When Ca3Se2Te [P-3m1] is calculated with r2SCAN meta-GGA, the third-law entropy at 298.15 K is 219.96 J/(mol K).
When ordered Sc$_{0.5}$Al$_{0.5}$N [#160] is calculated with DFT (PBEsol), the third-law entropy at 298.15 K is 26.96 J/(mol K).
We ran r2SCAN meta-GGA on NbW$_3$ [#123] and found that its third-law entropy at 298.15 K is 126.44 J/(mol K).
When AlB2-type NbB$_2$ is calculated with DFT (PBEsol), the third-law entropy at 298.15 K is 39.03 J/(mol K). In the lab, it shows a standard entropy of 38.1 J/(mol K) (298.15 K, low-temperature heat capacity).
When Hf2Sn [I4/mmm] is calculated with DFT (PBEsol), the third-law entropy at 298.15 K is 121.35 J/(mol K).
We ran r2SCAN meta-GGA on CaLaAsTe [#160] and found that its third-law entropy at 298.15 K is 158.84 J/(mol K).
When Lu2AsPO8 [I-4m2] is calculated with DFT (PBEsol), the third-law entropy at 298.15 K is 221.8 J/(mol K), the n$_{avg}$ (long-wavelength limit, mean over directions) is 1.887 and the birefringence Δn (n$_e$ − n$_o$) is 0.119.
When Zr2S [P-3m1] is calculated with PET-OMAD-S (machine-learned potential), the third-law entropy at 298.15 K is 86.34 J/(mol K).
When Sr$_3$STe$_2$ [#164] is calculated with DFT (PBEsol), the third-law entropy at 298.15 K is 253.26 J/(mol K), the one-third of the trace of the high-frequency dielectric tensor is 5.922, the n$_{avg}$ (long-wavelength limit, mean over directions) is 2.433 and the birefringence Δn (n$_e$ − n$_o$) is -0.019.
We ran r2SCAN meta-GGA on CaLaPTe [#160] and found that its third-law entropy at 298.15 K is 146.64 J/(mol K).
We ran PET-OMAD-S (machine-learned potential) on t-HfO$_2$ (under 5 GPa) and found that its third-law entropy at 298.15 K is 59.25 J/(mol K). When HfO2 (phase not stated) at ambient pressure is measured, the standard entropy is 59.3 J/(mol K) (298 K).
We ran DFT (PBEsol) on hexagonal CrSi$_2$ and found that its third-law entropy at 298.15 K is 52.14 J/(mol K). Measurements on CrSi2 (P6422) find a standard entropy of 58.6 J/(mol K) (298 K).
We ran PET-OMAD-S (machine-learned potential) on Al$_2$O$_3$ [#148] and found that its third-law entropy at 298.15 K is 54.75 J/(mol K). Measurements on Al2O3 (phase not stated) find a standard entropy of 12.5 cal/(mol K) (298 K, heat capacity integration).
When ordered Sn$_{0.25}$Si$_{0.25}$Ge$_{0.5}$ [#115] is calculated with DFT (PBEsol), the third-law entropy at 298.15 K is 32.10 J/(mol K).
We ran PET-OMAD-S (machine-learned potential) on W$_2$IrRh [#123] and found that its third-law entropy at 298.15 K is 141.96 J/(mol K).
We ran DFT (PBEsol) on D022-TiGa$_3$ and found that its third-law entropy at 298.15 K is 129.44 J/(mol K).
When Mg$_3$BN$_3$ [#123] is calculated with PET-OMAD-S (machine-learned potential), the third-law entropy at 298.15 K is 106.05 J/(mol K).
We ran r2SCAN meta-GGA on BaMg2Sb2 [I4/mmm] and found that its third-law entropy at 298.15 K is 203.55 J/(mol K).
When hcp Fe is calculated with DFT (PBEsol), the third-law entropy at 298.15 K is 22.45 J/(mol K). Experimentally, Fe (Im-3m) has a standard entropy of 27.8 J/(mol K) (298 K).
When tetragonal Cs2HgSnTe4 [I-42m, #121] is calculated with PET-OMAD-S (machine-learned potential), the third-law entropy at 298.15 K is 421.60 J/(mol K).
When Ti$_2$S [#164] is calculated with r2SCAN meta-GGA, the third-law entropy at 298.15 K is 70.92 J/(mol K).
When Sc$_4$YN$_5$ [#87] is calculated with DFT (PBEsol), the third-law entropy at 298.15 K is 166.6 J/(mol K).
When TiAl [P-6m2] is calculated with PET-OMAD-S (machine-learned potential), the third-law entropy at 298.15 K is 56.04 J/(mol K). Measurements on TiAl (P4/mmm) find a standard entropy of 52.3 J/(mol K) (298 K).
When CaSrSb [#139] is calculated with PET-OMAD-S (machine-learned potential), the third-law entropy at 298.15 K is 133.86 J/(mol K).